DFT-LDA predicts that hafnon (HfSiO4) (-1% (110) biaxial strain) has a V/N of 10.4 A^3/atom. Measurements on unstrained HfSiO4 (I41/amd) find a volume of 10.73 Å³/atom (diffraction).
r²SCAN+rVV10 predicts that SnSO4 (space group Pnma) has a V/N of 13.8 A^3/atom. Experiment gives SnSO4 (Pnma) a volume of 13.87 Å³/atom (diffraction).